DFT results

formula; space group; system; method; remark; result; experimental value
double perovskite Ba₂ZnMoO₆; -; -; PET-OMAD-S (machine-learned potential); -; "directionally averaged lattice thermal conductivity κL at 300 K 3.407 W m⁻¹ K⁻¹; isotopically pure lattice thermal conductivity κ_pure at 300 K, averaged over x, y and z 3.440 W m⁻¹ K⁻¹"; -
zinc-blende aluminum monophosphide; -; (001) in-plane biaxial strain of +1%; PET-MAD-S 1.6 (machine-learned potential); -; "directionally averaged lattice thermal conductivity κL at 300 K 110.9 W m⁻¹ K⁻¹; basal-plane (⊥ c) lattice thermal conductivity at T = 300 K 111.2 W m⁻¹ K⁻¹; κL,c(300 K) 110.2 W m⁻¹ K⁻¹; isotopically pure lattice thermal conductivity κ_pure at 300 K, averaged over x, y and z 110.9 W m⁻¹ K⁻¹"; "unstrained AlP (cubic, F-43m): thermal conductivity 92 W/(m K); unstrained AlP (zincblende, F-43m): thermal conductivity 0.9 W/(cm K), or 90 W/(m K), thermal conductivity 90 W/(m K) (298 K)"
ScGaN₂; P3m1, no. 156; P = 10 GPa; PET-OMat-S (machine-learned potential); -; "directionally averaged lattice thermal conductivity κL at 300 K 41.28 W m⁻¹ K⁻¹; basal-plane (⊥ c) lattice thermal conductivity at T = 300 K 45.63 W m⁻¹ K⁻¹; κL,c(300 K) 32.58 W m⁻¹ K⁻¹; isotopically pure lattice thermal conductivity κ_pure at 300 K, averaged over x, y and z 42.45 W m⁻¹ K⁻¹"; -
tetragonal perovskite lead(II) titanate; -; P = 10 GPa; PET-OMat-S (machine-learned potential); -; "directionally averaged lattice thermal conductivity κL at 300 K 4.977 W m⁻¹ K⁻¹; basal-plane (⊥ c) lattice thermal conductivity at T = 300 K 5.495 W m⁻¹ K⁻¹; κL,c(300 K) 3.939 W m⁻¹ K⁻¹; isotopically pure lattice thermal conductivity κ_pure at 300 K, averaged over x, y and z 4.994 W m⁻¹ K⁻¹"; PbTiO3 (P4mm) at ambient pressure: thermal conductivity 2 W/(m K) (single crystal)
AlBNP; P3m1, no. 156; (0001) in-plane biaxial strain of +0.8%; PET-MAD-S 1.6 (machine-learned potential); -; "directionally averaged lattice thermal conductivity κL at 300 K 176.3 W m⁻¹ K⁻¹; basal-plane (⊥ c) lattice thermal conductivity at T = 300 K 202.9 W m⁻¹ K⁻¹; κL,c(300 K) 123.1 W m⁻¹ K⁻¹; isotopically pure lattice thermal conductivity κ_pure at 300 K, averaged over x, y and z 180.6 W m⁻¹ K⁻¹"; -
ScB₃N₄; P4̄3m, no. 215; -; PET-OMAD-S (machine-learned potential); -; "directionally averaged lattice thermal conductivity κL at 300 K 11.97 W m⁻¹ K⁻¹; isotopically pure lattice thermal conductivity κ_pure at 300 K, averaged over x, y and z 12.01 W m⁻¹ K⁻¹"; -
rock-salt lithium fluoride; -; P = 12 GPa; PET-OMAD-S (machine-learned potential); -; "directionally averaged lattice thermal conductivity κL at 300 K 36.00 W m⁻¹ K⁻¹; isotopically pure lattice thermal conductivity κ_pure at 300 K, averaged over x, y and z 36.58 W m⁻¹ K⁻¹"; LiF (Fm-3m) at ambient pressure: thermal conductivity 0.113 W/(cm K) (single crystal, at 273 or 293 K)
cubic Ca₃PCl₃; -; (001) in-plane biaxial strain of +3%; PET-MAD-S 1.6+D3(BJ) (machine-learned potential); -; "directionally averaged lattice thermal conductivity κL at 300 K 3.451 W m⁻¹ K⁻¹; basal-plane (⊥ c) lattice thermal conductivity at T = 300 K 3.019 W m⁻¹ K⁻¹; κL,c(300 K) 4.315 W m⁻¹ K⁻¹; isotopically pure lattice thermal conductivity κ_pure at 300 K, averaged over x, y and z 3.497 W m⁻¹ K⁻¹"; -
InAlP₂; P4̄m2, no. 115; uniaxially strained by -1.2% along [100]; PET-OMat-S (machine-learned potential); -; "directionally averaged lattice thermal conductivity κL at 300 K 33.87 W m⁻¹ K⁻¹; basal-plane (⊥ c) lattice thermal conductivity at T = 300 K 37.87 W m⁻¹ K⁻¹; κL,c(300 K) 25.87 W m⁻¹ K⁻¹; isotopically pure lattice thermal conductivity κ_pure at 300 K, averaged over x, y and z 33.96 W m⁻¹ K⁻¹"; -
C (carbon); Fd3̄m, no. 227; P = 16 GPa; GGA-PBEsol; -; "directionally averaged lattice thermal conductivity κL at 300 K 2734 W m⁻¹ K⁻¹; isotopically pure lattice thermal conductivity κ_pure at 300 K, averaged over x, y and z 3693 W m⁻¹ K⁻¹"; C (Fd-3m) at ambient pressure: thermal conductivity 2200 W/(m K) (300 K)
zinc-blende indium monophosphide; -; -; PET-OMat-S+D3(BJ) (machine-learned potential); -; "directionally averaged lattice thermal conductivity κL at 300 K 66.26 W m⁻¹ K⁻¹; isotopically pure lattice thermal conductivity κ_pure at 300 K, averaged over x, y and z 66.93 W m⁻¹ K⁻¹"; thermal conductivity 68 W/(m K) (zincblende, 298 K)
Be₈SeS₇; F4̄3m, no. 216; -; PET-MAD-S 1.6+D3(BJ) (machine-learned potential); -; "directionally averaged lattice thermal conductivity κL at 300 K 74.30 W m⁻¹ K⁻¹; isotopically pure lattice thermal conductivity κ_pure at 300 K, averaged over x, y and z 87.43 W m⁻¹ K⁻¹"; -
InAl2PAs2; I-4m2; +0.75% biaxial strain in the (001) plane; PET-OMat-S (machine-learned potential); -; "directionally averaged lattice thermal conductivity κL at 300 K 17.74 W m⁻¹ K⁻¹; basal-plane (⊥ c) lattice thermal conductivity at T = 300 K 20.84 W m⁻¹ K⁻¹; isotopically pure lattice thermal conductivity κ_pure at 300 K, averaged over x, y and z 17.76 W m⁻¹ K⁻¹"; -
GaIn2P3; I-4m2; -; PET-MAD-S 1.6 (machine-learned potential); -; "directionally averaged lattice thermal conductivity κL at 300 K 41.26 W m⁻¹ K⁻¹; basal-plane (⊥ c) lattice thermal conductivity at T = 300 K 44.38 W m⁻¹ K⁻¹; isotopically pure lattice thermal conductivity κ_pure at 300 K, averaged over x, y and z 42.12 W m⁻¹ K⁻¹"; -
cubic calcium difluoride; -; (001) in-plane biaxial strain of -1%; PET-OMat-S (machine-learned potential); -; "directionally averaged lattice thermal conductivity κL at 300 K 7.930 W m⁻¹ K⁻¹; basal-plane (⊥ c) lattice thermal conductivity at T = 300 K 7.677 W m⁻¹ K⁻¹; κL,c(300 K) 8.437 W m⁻¹ K⁻¹; isotopically pure lattice thermal conductivity κ_pure at 300 K, averaged over x, y and z 7.963 W m⁻¹ K⁻¹"; unstrained CaF2 (Fm-3m): thermal conductivity 9.2 W/(m K) (295 K), thermal conductivity 9.76 W/(m K) (300 K), thermal conductivity 9.7 W/(m K) (Kodak Irtran 3)
BeZn₂S₂Se; P3m1, no. 156; -; GGA-PBEsol; doubtful; "directionally averaged lattice thermal conductivity κL at 300 K 11.74 W m⁻¹ K⁻¹; basal-plane (⊥ c) lattice thermal conductivity at T = 300 K 12.81 W m⁻¹ K⁻¹; κL,c(300 K) 9.598 W m⁻¹ K⁻¹; isotopically pure lattice thermal conductivity κ_pure at 300 K, averaged over x, y and z 12.21 W m⁻¹ K⁻¹"; -
zinc-blende gallium monophosphide; -; P = 1 GPa; PET-OMat-S (machine-learned potential); -; "directionally averaged lattice thermal conductivity κL at 300 K 104.6 W m⁻¹ K⁻¹; isotopically pure lattice thermal conductivity κ_pure at 300 K, averaged over x, y and z 116.4 W m⁻¹ K⁻¹"; GaP (zincblende, F-43m) at ambient pressure: thermal conductivity 0.8 W/(cm K) (300 K)
zinc-blende cadmium(II) telluride; F4̄3m, no. 216; P = 1 GPa; GGA-PBEsol; -; "directionally averaged lattice thermal conductivity κL at 300 K 5.680 W m⁻¹ K⁻¹; isotopically pure lattice thermal conductivity κ_pure at 300 K, averaged over x, y and z 5.819 W m⁻¹ K⁻¹"; CdTe (zincblende, F-43m) at ambient pressure: thermal conductivity 0.06 W/(cm K)
fluorite-type strontium dichloride; Fm3̄m, no. 225; -; PET-OMat-S (machine-learned potential); -; "directionally averaged lattice thermal conductivity κL at 300 K 1.954 W m⁻¹ K⁻¹; isotopically pure lattice thermal conductivity κ_pure at 300 K, averaged over x, y and z 1.964 W m⁻¹ K⁻¹"; thermal conductivity 2.3 W/(m K) (300 K)
B3 beryllium telluride; -; P = 2 GPa; PET-OMAD-S+D3(BJ) (machine-learned potential); -; "directionally averaged lattice thermal conductivity κL at 300 K 105.9 W m⁻¹ K⁻¹; isotopically pure lattice thermal conductivity κ_pure at 300 K, averaged over x, y and z 173.1 W m⁻¹ K⁻¹"; -
zinc-blende ZnSe; F-43m; -; PET-OMAD-S (machine-learned potential); -; "directionally averaged lattice thermal conductivity κL at 300 K 18.40 W m⁻¹ K⁻¹; isotopically pure lattice thermal conductivity κ_pure at 300 K, averaged over x, y and z 19.31 W m⁻¹ K⁻¹"; thermal conductivity 18 W/(m K) (300 K, CVD material)
half-Heusler ScNiSb; F4̄3m, no. 216; P = 7.5 GPa; PET-OMat-S (machine-learned potential); -; "directionally averaged lattice thermal conductivity κL at 300 K 18.59 W m⁻¹ K⁻¹; isotopically pure lattice thermal conductivity κ_pure at 300 K, averaged over x, y and z 19.33 W m⁻¹ K⁻¹"; ScNiSb (F-43m) at ambient pressure: thermal conductivity 8.1 W/(m K) (295 K, measured total)
rock-salt strontium monosulfide; Fm3̄m, no. 225; (111) in-plane biaxial strain of +1.5%; PET-MAD-S 1.6+D3(BJ) (machine-learned potential); -; "directionally averaged lattice thermal conductivity κL at 300 K 12.69 W m⁻¹ K⁻¹; basal-plane (⊥ c) lattice thermal conductivity at T = 300 K 12.92 W m⁻¹ K⁻¹; κL,c(300 K) 12.23 W m⁻¹ K⁻¹; isotopically pure lattice thermal conductivity κ_pure at 300 K, averaged over x, y and z 12.78 W m⁻¹ K⁻¹"; -
InGa₂AlP₄; I4̄2m, no. 121; -; PET-OMat-S (machine-learned potential); -; "directionally averaged lattice thermal conductivity κL at 300 K 30.47 W m⁻¹ K⁻¹; basal-plane (⊥ c) lattice thermal conductivity at T = 300 K 31.16 W m⁻¹ K⁻¹; κL,c(300 K) 29.09 W m⁻¹ K⁻¹; isotopically pure lattice thermal conductivity κ_pure at 300 K, averaged over x, y and z 30.92 W m⁻¹ K⁻¹"; -
MgZnO₂; R3̄m, no. 166; (112̄0) in-plane biaxial strain of -1.5%; PET-OMAD-S (machine-learned potential); -; "directionally averaged lattice thermal conductivity κL at 300 K 11.57 W m⁻¹ K⁻¹; basal-plane (⊥ c) lattice thermal conductivity at T = 300 K 12.48 W m⁻¹ K⁻¹; κL,c(300 K) 9.750 W m⁻¹ K⁻¹; isotopically pure lattice thermal conductivity κ_pure at 300 K, averaged over x, y and z 11.90 W m⁻¹ K⁻¹"; -
ScAlN₂; P4̄m2, no. 115; (100) in-plane biaxial strain of -0.75%; PET-OMat-S (machine-learned potential); -; "directionally averaged lattice thermal conductivity κL at 300 K 90.45 W m⁻¹ K⁻¹; basal-plane (⊥ c) lattice thermal conductivity at T = 300 K 102.8 W m⁻¹ K⁻¹; κL,c(300 K) 65.74 W m⁻¹ K⁻¹; isotopically pure lattice thermal conductivity κ_pure at 300 K, averaged over x, y and z 90.53 W m⁻¹ K⁻¹"; -
GaAl2SbAs2; I-4m2; -; PET-OMAD-S (machine-learned potential); doubtful; "directionally averaged lattice thermal conductivity κL at 300 K 26.96 W m⁻¹ K⁻¹; basal-plane (⊥ c) lattice thermal conductivity at T = 300 K 30.15 W m⁻¹ K⁻¹; isotopically pure lattice thermal conductivity κ_pure at 300 K, averaged over x, y and z 27.31 W m⁻¹ K⁻¹"; -
ZrCoBi; F-43m; -; PET-OMat-S (machine-learned potential); -; "directionally averaged lattice thermal conductivity κL at 300 K 15.96 W m⁻¹ K⁻¹; isotopically pure lattice thermal conductivity κ_pure at 300 K, averaged over x, y and z 16.30 W m⁻¹ K⁻¹"; thermal conductivity 9 W/(m K) (polycrystal, 295 K, less the electrons' part)
antiperovskite K₃OI; -; P = 6 GPa; PET-OMAD-S (machine-learned potential); -; "directionally averaged lattice thermal conductivity κL at 300 K 1.669 W m⁻¹ K⁻¹; isotopically pure lattice thermal conductivity κ_pure at 300 K, averaged over x, y and z 1.675 W m⁻¹ K⁻¹"; -
BN (boron nitride); P6̄m2, no. 187; -; rev-vdW-DF2; doubtful; "directionally averaged lattice thermal conductivity κL at 300 K 247.9 W m⁻¹ K⁻¹; basal-plane (⊥ c) lattice thermal conductivity at T = 300 K 368.9 W m⁻¹ K⁻¹; isotopically pure lattice thermal conductivity κ_pure at 300 K, averaged over x, y and z 303.1 W m⁻¹ K⁻¹"; "BN (h-BN, P63/mmc): thermal conductivity 602 W/(m K) (in the basal plane, 298 K, trilayer, uncertainty 247); BN (zinc blende, F-43m): thermal conductivity 7.4 W/(cm K), or 740 W/(m K) (300 K, highest experimentally achieved)"
Al2PAs; P3m1; -; PET-OMat-S+D3(BJ) (machine-learned potential); -; "directionally averaged lattice thermal conductivity κL at 300 K 47.56 W m⁻¹ K⁻¹; basal-plane (⊥ c) lattice thermal conductivity at T = 300 K 52.66 W m⁻¹ K⁻¹; κL,c(300 K) 37.38 W m⁻¹ K⁻¹; isotopically pure lattice thermal conductivity κ_pure at 300 K, averaged over x, y and z 47.56 W m⁻¹ K⁻¹"; -
B₆O (hexaboron monoxide); R3̄m, no. 166; -; PET-OMat-S+D3(BJ) (machine-learned potential); -; "directionally averaged lattice thermal conductivity κL at 300 K 229.7 W m⁻¹ K⁻¹; basal-plane (⊥ c) lattice thermal conductivity at T = 300 K 240.9 W m⁻¹ K⁻¹; κL,c(300 K) 207.2 W m⁻¹ K⁻¹; isotopically pure lattice thermal conductivity κ_pure at 300 K, averaged over x, y and z 268.6 W m⁻¹ K⁻¹"; -